Simulation summary

1. tetragonal Ca4ZnO5 (space group #79), shear strain of +5.4% between the [001] and [110] directions: PBEsol softest optical mode frequency at q = 0 (negative if unstable) 98.74 cm^-1
2. triclinic RuP3 (space group #2): r2SCAN with spin–orbit coupling (remark: The undoped crystal's own electrons and holes change the coefficient by 10 μV/K or more up to 10¹⁸ per cm³ at 900 K, and the second set's often at heavier doping and lower temperature too. Those values hang on the gap, and on giving electrons and holes the same relaxation time. r2SCAN usually makes a gap too narrow. HSE06 gives these bands a gap of 1.91 eV) intrinsic conductivity per unit relaxation time (σ/τ) along the best-conducting principal axis at T = 600 K 0.00017 ×10¹⁸ per Ω m s, intrinsic conductivity per unit relaxation time (σ/τ) along the best-conducting principal axis at T = 900 K 0.013 ×10¹⁸ per Ω m s, electrical conductivity divided by relaxation time (undoped, second-best conducting axis, 600 K) 0.00011 ×10¹⁸ per Ω m s, electrical conductivity divided by relaxation time (undoped, second-best conducting axis, 900 K) 0.0080 ×10¹⁸ per Ω m s, σ_3/τ (undoped, 600 K) 4.2e-05 ×10¹⁸ per Ω m s, σ_3/τ (undoped, 900 K) 0.0034 ×10¹⁸ per Ω m s
3. SrCaNiSi (space group R3m): r2SCAN+rVV10 volume per atom 27.9 Å3/atom
4. Fr3Na2F5 (space group I4/mmm): r2SCAN Na–F nearest-neighbor distance 2.21 angstrom, Fr–F nearest-neighbor distance 3.04 angstrom
5. trigonal Pt7Pd2 (space group #162), (0001) facet, thickness t = 20.3 Å: LDA (remark: doubtful: it includes the strain energy of another functional's geometry) surface energy per unit area 1.97 J m-2
6. Ba2Np3Se8 (space group C2/m): r2SCAN+rVV10 energy above the hull (EAH) 78 meV per atom, atomisation energy per atom 4.95 eV atom⁻¹, density 6.03 g/cm^3, E_form (SOC) -1.803 eV atom⁻¹
7. rhombohedral In2GaCrO6 (space group #146): r2SCAN+U ⟨V_Bader⟩(In) 11.8 Å^3, ⟨V_Bader⟩(Ga) 7.1 Å^3, ⟨V_Bader⟩(Cr) 7.8 Å^3, ⟨V_Bader⟩(O) 11.9 Å^3
8. orthorhombic Au2(SeO3)2(SeO4) (space group #36), S replacing O (S_{O}), 8b site (0.08, 0.04, 0.18): r2SCAN+rVV10 with HSE06 band edges zero-phonon line (ZPL) for electron capture at q = +1 1.78 eV, Franck–Condon shift for electron capture at charge +1 0.41 eV, average vibrational quantum for electron capture by a centre of charge +1 51 meV, S (Huang–Rhys, lower bound) for e⁻ capture at q = +1 8.2, classical activation energy for non-radiative electron capture by a centre of charge +1 1.12 eV, luminescence band maximum for radiative capture of an electron by the defect with charge +1 1.36 eV
9. CoFe (space group Pmma): PET-OMat-S (machine-learned potential) (remark: not the ground state) E_form 0.06 eV atom⁻¹
10. Al4C2SeS (space group I-4): Boltzmann equation in r2SCAN off-diagonal share of the lattice thermal conductivity at 300 K from r2SCAN Boltzmann transport 0.29 %, max-to-min anisotropy ratio of the phonon thermal conductivity at 300 K from r²SCAN BTE calculations 1.07, lattice contribution to the thermal conductivity along the least conducting axis at 300 K, calculated by solving the BTE with the r²SCAN functional 32.61 W/(m K), mean phonon Γ/ω at 300 K (r2SCAN BTE) 0.35 %, isotropic average of the lattice thermal conductivity tensor at 300 K (Boltzmann transport, r2SCAN meta-GGA) 33.40 W/(m K)
11. GdFe(CN)6·4H2O (space group Cmcm): r2SCAN+rVV10 E_form -0.55 eV atom⁻¹
12. monoclinic Ca5YS6 (space group #12): r2SCAN interband ε_2 at 0.5 eV 0.32, interband ε_2 at 0.75 eV 0.09, interband ε_2 at 1 eV 0.03, interband ε_2 at 1.25 eV 0.02, interband ε_2 at 1.5 eV 0.10, interband ε_2 at 2 eV 0.15
13. CaI2 (space group P-3m1): PET-MAD (a learned potential that was trained on r2SCAN), at its own relaxed structure and not DFT's E_form -1.87 eV atom⁻¹ [experiment: formation enthalpy -535 kJ/mol (298 K)]
14. beta-GaS (space group P63/mmc), S vacancy: HSE06 (remark: further charges may be stable) transition level ε(0/-) measured from the VBM 1.81 eV, transition level ε(0/-) measured down from the CBM 0.52 eV, transition level ε(-/2-) measured from the VBM 2.27 eV, transition level ε(-/2-) measured down from the CBM 0.06 eV
15. TlCaCd4O(OH)6F5 (space group Pm): r2SCAN+rVV10 density 5.47 g/cm^3, energy relative to competing phases 51 meV per atom, atomisation energy per atom 3.76 eV atom⁻¹
16. LuSeAt (space group Pmmn): r2SCAN shifted to the HSE06 gap with spin–orbit coupling computed offset of the absorption onset above the band gap 0.44 eV, optical absorption edge at 10 μm⁻¹ (direct transitions only) 2.97 eV, optical absorption coefficient for vertical transitions at a wavelength of 589 nm 0.00 per μm, ideal PCE at 0.5 μm absorber thickness (direct transitions only) 10.5 %
17. hexagonal TiTe2 (space group #186): r2SCAN+rVV10 computed E_g 0.00 eV [experiment: TiTe2 (P-3m1): band gap 0 eV (metallic, no gap)]
18. orthorhombic NaZnSiO3(OH) (space group #19): the RPA on the volume (on PBEsol's orbitals) V_0 (RPA) 11.67 Å3/atom
19. tetragonal VGe2 (space group #140): r2SCAN CIELAB lightness 78, redness (a*) 1, b* 1, CIE 1976 a,b chroma 2
20. hexagonal NiS2 (space group #186), -3.6% uniaxial strain parallel to [11-20]: HSE06+D3(BJ) computed E_g 0.00 eV [experiment: unstrained NiS2 (vaesite, Pa-3): band gap 0.3 eV (300 K, approximate value)]
21. monoclinic Cs2(O2)Cl (space group #12): r2SCAN+rVV10 magnetization M 0.20 μB/atom
22. Sr2PtRuO6 (space group C2/m): r2SCAN N(E_F) 0.083 per eV per atom
23. hexagonal Zr5Ge3N (space group #193), (11-22) facet, Ge termination above 2 Zr: r2SCAN surface energy per unit area 1.76 J m-2
24. Ga2SnSe3 (space group P3m1): r2SCAN+rVV10 magnetization M 0.00 μB/atom
25. amorphous Si45B33Al22 oxide: r2SCAN (remark: a learned potential made the glass) ε_s 4.324
26. NiAl2O4 (space group Imma): r2SCAN+U energy lowering from the most stable collinear to a spiral spin structure 0.0 meV per magnetic atom, deviation from collinearity of the nearest mutually rotated spins in the spin spiral 0.00 degrees, magnitude of the spin-spiral wave vector q 0 ° per nm
27. W2Co3Ir3 (space group Pm): r2SCAN N(E_F) 0.49 per eV per atom
28. monoclinic ZrPtS4 (space group #10), -0.5% uniaxial strain parallel to [001]: LDA computed E_g 0.55 eV
29. SnSb2Te4 (space group R-3m): vdW-DF-cx computed band gap E_g of an isolated single layer 0.61 eV
30. monoclinic YCrF7 (space group #14): r2SCAN+U Y 4d orbital occupancy per atom 0.9, DOS-weighted average of E − E_VBM over occupied Y 4d states -3.54 eV, Cr 3d orbital occupancy per atom 3.6, DOS-weighted average of E − E_VBM over occupied Cr 3d states -3.34 eV, F 2p orbital occupancy per atom 5.5, DOS-weighted average of E − E_VBM over occupied F 2p states -2.90 eV
31. monoclinic AgV2O6 (space group #15): r2SCAN energy above the hull (EAH) 59 meV per atom, atomisation energy per atom 5.19 eV atom⁻¹, density 3.79 g/cm^3
32. orthorhombic YPdZn2 (space group #63): r2SCAN Y 4d orbital occupancy per atom 2.4, mean energy of the filled yttrium 4d states measured from the Fermi level -2.37 eV, Pd 4d orbital occupancy per atom 9.4, mean energy of the filled palladium 4d states measured from the Fermi level -3.47 eV, Zn 3d orbital occupancy per atom 10, mean energy of the filled zinc 3d states measured from the Fermi level -7.35 eV